Simulation summary

r2SCAN predicts that Ca$_5$Pd$_2$As (#140) has a density of 3.86 g/cm³, an energy above competing phases of 56 meV/atom, a cohesive energy of 3.46 eV/atom and a states at Fermi level of 0.35 per eV per atom.

r2SCAN+rVV10 gives RbIn$_2$NpBr$_6$ (#146) a magnetisation of 0.12 T.

r2SCAN gives TiO$_2$ (#62) a volume of 16.4 Å³ per atom. Measurements on TiO2 (P42/mnm) find a volume of 10.41 Å³/atom (diffraction).

r2SCAN+U predicts that NiFeNbO$_4$F$_2$ (#6) has a shear modulus of 71.0 GPa, a Young's modulus of 186 GPa, a Poisson ratio of 0.31, a density of 5.09 g/cm³, a hydrostatic bulk modulus of 158 GPa and a universal anisotropy index of 1.4.

r2SCAN+rVV10 gives KLi$_2$AsSe$_4$ (#121) a hole mass (in the ab plane) of 1.6 m_e and a hole mass (along c) of 1.5 m_e.

r2SCAN+SOC predicts that n-type carriers in SrY$_2$S$_4$ (#62) has a highest power factor over relaxation time (300 K) of 3.7 ×10¹⁰ W/(m K² s), a highest power factor over relaxation time (600 K) of 10 ×10¹⁰ W/(m K² s) and a highest power factor over relaxation time (900 K) of 17 ×10¹⁰ W/(m K² s).

r2SCAN predicts that La$_5$Al$_2$As (#140) has a plasma frequency of 2.03 eV, a rms Fermi velocity of 2.26 ×10⁵ m/s, a resistivity times mean free path of 29.6 ×10⁻¹⁶ Ω m², a lowest plasma frequency of 1.64 eV, a highest plasma frequency of 2.64 eV and a resistivity times mean free path along best axis of 19.0 ×10⁻¹⁶ Ω m².

r2SCAN gives K$_3$LaTe$_2$O$_9$ (#194) an electron density of states mass of 0.63 m_e, an effective density of conduction states at 300 K of 1.2e+19 per cm³, a distance to the next conduction band of 0.38 eV, a hole mass of 4.2 m_e, a hole density of states mass of 3.6 m_e and an effective density of valence states at 300 K of 1.7e+20 per cm³.